Compound, Symmetry, Theory, Result, experimental value
Ga₃O₇P, "R3m, No. 160", r²SCAN, volume 11.1 Å³/atom, "volume 10.98 Å³/atom (293 K, diffraction)"
P-3m1 HfS2(0001) on F-43m InAs(100), -, r2SCAN+rVV10, work of separation 0.298 J/m²; shortest distance across 2.87 Å; interface dipole 0.507 eV, -